compound & symmetry & system & functional & result & experiment \\
\hline
Rb3Au3Sb2 & R-3m & - & r2SCAN & volume 33.6 Å³/atom & volume = 32.49 Å³/atom (diffraction) \\
β1-Cu3Al & Fm-3m & - & AM05 & density of states within about 0.2 eV of the Fermi level 0.264 states/eV per atom; mean Fermi velocity 11.87 10⁵ m/s & - \\
GaAlO3 & - & slab model of the (100) surface, about 12 Å thick (on the ordered crystal's own axes), with Sc for the outermost Al & revPBE & electron affinity 2.94 eV & - \\
ThTcAl & Imma & - & r2SCAN+rVV10 & net moment 0.00 μB/atom & - \\
PtCu & Pmmn & - & r2SCAN & density of states within about 0.2 eV of the Fermi level 0.756 states/eV per atom; mean Fermi velocity 3.904 10⁵ m/s; Drude plasma energy (mean over directions) 5.657 eV; resistivity times mean free path, ρλ (mean over directions) 8.282 10⁻¹⁶ Ω m² & - \\
hexagonal CsAlF4 & P-62m & temperature: 300 & PET-MAD, anharmonic (SCPH), on a structure that the potential relaxed and DFT didn't & lowest static frequency in the superlattice at 300 K by SCPH in a learned potential 32 cm⁻¹; static frequency of the softest mode that doubles the cell at 300 K by SCPH in a learned potential 32 cm⁻¹; anharmonicity σ at 300 K by SCPH in a learned potential 0.25; vibrational free energy at 300 K by SCPH in a learned potential 15.1 meV per atom; temperature from which it is stable by SCPH in a learned potential 0.0 K & - \\
CsAuCl3 & P2/m & - & rev-vdW-DF2 & volume 30.0 Å³/atom & CsAuCl3 (Fm-3m): volume = 28.61 Å³/atom (diffraction) \\
TaWRuC & P-6m2 & - & r2SCAN & volume 13.3 Å³/atom & - \\
SrI2 & Fm-3m & - & LDA & volume 39.3 Å³/atom & SrI2 (Pbca): volume = 41.18 Å³/atom (diffraction) \\
HfIn2SiTe & P4/nmm & - & r2SCAN+rVV10 & calculated band gap 0.00 eV & - \\
Ba2MgCl6 & C2/m & - & r2SCAN+rVV10 & net moment 0.00 μB/atom & - \\
Cu2WS7 & P21 & - & r2SCAN+rVV10 & net moment 0.00 μB/atom & - \\